Formula; Symmetry; Case; Theory; Result; experiment
ZrV2H3; Cc; element: H; a learned potential, harmonic, at constant volume, on a structure that the potential relaxed and DFT didn't; harmonic heat capacity at 298 K by a learned potential 74.4 J/(mol K); -
Cd2TeS; P-4m2; -; PET-OMAD-S (machine-learned potential); "mean coefficient of linear thermal expansion at T = 300 K 4.803 10⁻⁶/K; Grüneisen parameter at 300 K 0.516; isobaric heat capacity C_p at T = 300 K 95.60 J/(mol K); absolute entropy at 298.15 K 169.36 J/(mol K)"; -
TiGeSb; P4/nmm; -; a learned potential, harmonic, on a structure that the potential relaxed and DFT didn't; "upper edge divided by lower edge of the lowest-frequency gap in the phonon spectrum computed with a machine-learning force field (1 without a gap) 1.06; zero-point energy from a machine-learned potential 32.4 meV atom⁻¹; vibrational entropy at 298 K by a learned potential 95.4 J/(mol K)"; -
Al3P2N; P3m1; -; GGA-PBEsol; "lowest zone-center optical phonon frequency (negative if imaginary) 86.78 cm^-1; mean coefficient of linear thermal expansion at T = 300 K 5.965 10⁻⁶/K; CTE perpendicular to c at 300 K 9.639 10⁻⁶/K; linear thermal expansion coefficient parallel to the c axis at 300 K -1.383 10⁻⁶/K; Grüneisen parameter at 300 K 0.931; isobaric heat capacity C_p at T = 300 K 119.16 J/(mol K)"; -
potassium lithium hafnium telluride KLiHfTe3; Cmcm; -; PBEsol, harmonic; "ratio of upper to lower edge frequency of the lowest phonon band gap (PBEsol, 1 if no gap) 2.29; PBEsol zero-point energy 25.6 meV atom⁻¹; phonon entropy at 298 K calculated with the PBEsol functional 253.2 J/(mol K)"; -
rubidium magnesium fluoride RbMgF3; Pm-3m; -; a learned potential, harmonic, at constant volume, on a structure that the potential relaxed and DFT didn't; harmonic heat capacity at 298 K by a learned potential 108.0 J/(mol K); -
KSbB2O6; Cc; -; PBEsol, quasi-harmonic to first order, at constant pressure, with the electrons' part, if any; C_p at 300 K (PBEsol) 164 J/(mol K); -
Cs3Mg2F7; I4/mmm; -; PBEsol, harmonic; "ratio of upper to lower edge frequency of the lowest phonon band gap (PBEsol, 1 if no gap) 1.28; PBEsol zero-point energy 38.6 meV atom⁻¹; phonon entropy at 298 K calculated with the PBEsol functional 361 J/(mol K); vibrational heat capacity at 298 K from PBEsol harmonic phonon calculations 271 J/(mol K)"; -
AlB2-type MgB2; P6/mmm; -; GGA-PBEsol; "lowest zone-center optical phonon frequency (negative if imaginary) 344.3 cm^-1; mean coefficient of linear thermal expansion at T = 300 K 8.354 10⁻⁶/K; CTE perpendicular to c at 300 K 5.682 10⁻⁶/K; linear thermal expansion coefficient parallel to the c axis at 300 K 13.70 10⁻⁶/K; Grüneisen parameter at 300 K 1.299; isobaric heat capacity C_p at T = 300 K 49.47 J/(mol K)"; linear thermal expansion coefficient 8.1 10⁻⁶/K, linear thermal expansion coefficient 5.4 10⁻⁶/K (in the basal plane, 250 K, neutron powder diffraction), linear thermal expansion coefficient 11.4 10⁻⁶/K (AlB2 type, along c, 298 K), heat capacity 48.09 J/(mol K) (298.81 K, corrected for impurities)
reidite-type HfSiO4; -; -; GGA-PBEsol; "lowest zone-center optical phonon frequency (negative if imaginary) 151.7 cm^-1; mean coefficient of linear thermal expansion at T = 300 K 4.228 10⁻⁶/K; Grüneisen parameter at 300 K 1.120; isobaric heat capacity C_p at T = 300 K 100.14 J/(mol K); absolute entropy at 298.15 K 84.24 J/(mol K)"; HfSiO4 (I41/amd): linear thermal expansion coefficient 2.77 10⁻⁶/K (polycrystal, 298 K, high-temperature XRD)
iron zinc boride Fe4ZnB4; Pmmn; -; PBEsol, quasi-harmonic to first order, at constant pressure, with the electrons' part, if any; C_p at 300 K (PBEsol) 174.6 J/(mol K); -
Heusler LuPd2In; Fm-3m; -; GGA-PBEsol; "lowest zone-center optical phonon frequency (negative if imaginary) 92.70 cm^-1; mean coefficient of linear thermal expansion at T = 300 K 14.10 10⁻⁶/K; Grüneisen parameter at 300 K 2.383; isobaric heat capacity C_p at T = 300 K 101.76 J/(mol K); absolute entropy at 298.15 K 176.48 J/(mol K)"; -
lead magnesium sulfide Pb2MgS3; P-3m1; -; PET-OMAD-S (machine-learned potential); "lowest zone-center optical phonon frequency (negative if imaginary) 57.16 cm^-1; mean coefficient of linear thermal expansion at T = 300 K 21.44 10⁻⁶/K; CTE perpendicular to c at 300 K 46.17 10⁻⁶/K; linear thermal expansion coefficient parallel to the c axis at 300 K -28.02 10⁻⁶/K; Grüneisen parameter at 300 K 2.195; isobaric heat capacity C_p at T = 300 K 148.68 J/(mol K)"; -
B1 CsI; -; -; GGA-PBEsol; "mean coefficient of linear thermal expansion at T = 300 K 40.39 10⁻⁶/K; Grüneisen parameter at 300 K 1.630; isobaric heat capacity C_p at T = 300 K 52.58 J/(mol K); absolute entropy at 298.15 K 126.28 J/(mol K)"; "CsI (CsCl structure, Pm-3m): Grüneisen parameter 2.01 (high-temperature limit); CsI (Pm-3m): linear thermal expansion coefficient 48.3 10⁻⁶/K, heat capacity 52.2 J/(mol K), standard entropy 30 cal/(mol K) (298.15 K)"
lithium tin selenide Li2SnSe3; P-31m; -; PBEsol, harmonic; "ratio of upper to lower edge frequency of the lowest phonon band gap (PBEsol, 1 if no gap) 1.07; PBEsol zero-point energy 29.5 meV atom⁻¹; phonon entropy at 298 K calculated with the PBEsol functional 212.4 J/(mol K); vibrational heat capacity at 298 K from PBEsol harmonic phonon calculations 141.6 J/(mol K)"; -
Li2TbO2; I4/mmm; -; PBEsol, harmonic, at constant volume; vibrational heat capacity at 298 K from PBEsol harmonic phonon calculations 94.0 J/(mol K); -
B2 AlRu; -; under 12 GPa; GGA-PBEsol; "mean coefficient of linear thermal expansion at T = 300 K 6.167 10⁻⁶/K; Grüneisen parameter at 300 K 1.718; isobaric heat capacity C_p at T = 300 K 44.62 J/(mol K); absolute entropy at 298.15 K 46.96 J/(mol K)"; -
niobium phosphide NbP; I41md; -; PET-OMAD-S (machine-learned potential); "lowest zone-center optical phonon frequency (negative if imaginary) 170.0 cm^-1; mean coefficient of linear thermal expansion at T = 300 K 6.833 10⁻⁶/K; Grüneisen parameter at 300 K 1.555; isobaric heat capacity C_p at T = 300 K 43.70 J/(mol K); absolute entropy at 298.15 K 45.30 J/(mol K)"; -
rubidium strontium beryllium iodide Rb2SrBeI6; Cmc21; -; r2SCAN, harmonic; "upper-to-lower edge frequency ratio of the lowest phonon band gap (r2SCAN, 1 if no gap) 1.09; zero-point energy (ZPE) calculated with r2SCAN 18.6 meV atom⁻¹; vibrational entropy S_vib at 298 K (r2SCAN) 525 J/(mol K)"; -
Rh-Ir-Cu-Sn compound RhIrCuSn; F-43m; element: Sn; r2SCAN, harmonic; "upper-to-lower edge frequency ratio of the lowest phonon band gap (r2SCAN, 1 if no gap) 1; zero-point energy (ZPE) calculated with r2SCAN 27.8 meV atom⁻¹; vibrational entropy S_vib at 298 K (r2SCAN) 142.4 J/(mol K); Sn phonon band center from r2SCAN 168 cm^-1; average force constant of the Sn atoms from the r2SCAN meta-GGA 220 N/m; square root of the one-axis MSD of tin atoms at 0 K calculated with the r²SCAN functional 0.0322 Å"; -
W; -; -; GGA-PBEsol; "mean coefficient of linear thermal expansion at T = 300 K 4.399 10⁻⁶/K; Grüneisen parameter at 300 K 1.700; isobaric heat capacity C_p at T = 300 K 24.18 J/(mol K); absolute entropy at 298.15 K 32.95 J/(mol K)"; linear thermal expansion coefficient 4.59 10⁻⁶/K (bcc), Grüneisen parameter 1.54 (293 K), heat capacity 24.6 J/(mol K) (at STP), standard entropy 32.64 J/(mol K) (bcc, 298.15 K)
CsK2Zn3As3; P-62m; element: K; PBEsol, harmonic, at constant volume; vibrational heat capacity at 298 K from PBEsol harmonic phonon calculations 216.0 J/(mol K); -
Rb4N8I2; Amm2; element: N; PBEsol, harmonic; "ratio of upper to lower edge frequency of the lowest phonon band gap (PBEsol, 1 if no gap) 3.86; PBEsol zero-point energy 71.9 meV atom⁻¹; phonon entropy at 298 K calculated with the PBEsol functional 539 J/(mol K); vibrational heat capacity at 298 K from PBEsol harmonic phonon calculations 260 J/(mol K); PBEsol nitrogen phonon band center 634 cm^-1; N RMS thermal displacement per Cartesian direction at 298 K from PBEsol 0.261 Å"; -
TiW3; Fm-3m; -; r2SCAN, quasi-harmonic to first order, at constant pressure; constant-pressure heat capacity C_p at 300 K computed with the r2SCAN functional 96.0 J/(mol K); -
BaB2C6; Fmm2; -; r2SCAN, quasi-harmonic to first order, at constant pressure, with the electrons' part, if any; constant-pressure heat capacity C_p at 300 K computed with the r2SCAN functional 101.7 J/(mol K); -
CrLaTeO6; P-31c; -; a learned potential, quasi-harmonic to first order, at constant pressure, on a structure that the potential relaxed and DFT didn't; heat capacity at constant pressure at 300 K by a learned potential 164.7 J/(mol K); -
InB2N3; P3m1; -; PET-OMAD-S (machine-learned potential); "lowest zone-center optical phonon frequency (negative if imaginary) 149.3 cm^-1; mean coefficient of linear thermal expansion at T = 300 K 5.799 10⁻⁶/K; CTE perpendicular to c at 300 K 8.316 10⁻⁶/K; linear thermal expansion coefficient parallel to the c axis at 300 K 0.764 10⁻⁶/K; Grüneisen parameter at 300 K 1.358; isobaric heat capacity C_p at T = 300 K 87.48 J/(mol K)"; -
indium antimonide InSb; -; -; PET-OMAD-S (machine-learned potential); "mean coefficient of linear thermal expansion at T = 300 K 0.057 10⁻⁶/K; Grüneisen parameter at 300 K 0.007; isobaric heat capacity C_p at T = 300 K 48.34 J/(mol K); absolute entropy at 298.15 K 87.60 J/(mol K)"; linear thermal expansion coefficient 4.7 10⁻⁶/K (sphalerite, 300 K), Grüneisen parameter 0.8, heat capacity 49.5 J/(mol K) (298.15 K), standard entropy 86.2 J/(mol K) (zincblende, 298 K)
ScClF2; P4/mmm; -; PBEsol, harmonic; "ratio of upper to lower edge frequency of the lowest phonon band gap (PBEsol, 1 if no gap) 1; PBEsol zero-point energy 43.1 meV atom⁻¹; phonon entropy at 298 K calculated with the PBEsol functional 120.8 J/(mol K)"; -
LiRuGa2; Fm-3m; -; GGA-PBEsol; "lowest zone-center optical phonon frequency (negative if imaginary) 174.4 cm^-1; mean coefficient of linear thermal expansion at T = 300 K 12.47 10⁻⁶/K; Grüneisen parameter at 300 K 1.745; isobaric heat capacity C_p at T = 300 K 92.92 J/(mol K); absolute entropy at 298.15 K 124.36 J/(mol K)"; -
Mg3Sb2; P-3m1; -; GGA-PBEsol; "lowest zone-center optical phonon frequency (negative if imaginary) 74.62 cm^-1; mean coefficient of linear thermal expansion at T = 300 K 17.17 10⁻⁶/K; CTE perpendicular to c at 300 K 16.47 10⁻⁶/K; linear thermal expansion coefficient parallel to the c axis at 300 K 18.58 10⁻⁶/K; Grüneisen parameter at 300 K 1.533; isobaric heat capacity C_p at T = 300 K 121.20 J/(mol K)"; linear thermal expansion coefficient 22.3 10⁻⁶/K (polycrystal, 300 to 773 K, dilatometry), linear thermal expansion coefficient 18.8 10⁻⁶/K (trigonal, CaAl2Si2-type, in the basal plane, 299 to 770 K, multi-temperature synchrotron powder XRD), linear thermal expansion coefficient 24.2 10⁻⁶/K (trigonal, CaAl2Si2-type, along c, 299 to 770 K, multi-temperature synchrotron powder XRD), heat capacity 120 J/(mol K) (290 to 373 K)
Si2As2O; Cmc21; -; GGA-PBEsol; "lowest zone-center optical phonon frequency (negative if imaginary) 68.58 cm^-1; mean electronic dielectric constant ε_∞ 9.225; mean coefficient of linear thermal expansion at T = 300 K 4.500 10⁻⁶/K; Grüneisen parameter at 300 K 0.190; isobaric heat capacity C_p at T = 300 K 101.80 J/(mol K); absolute entropy at 298.15 K 123.70 J/(mol K)"; -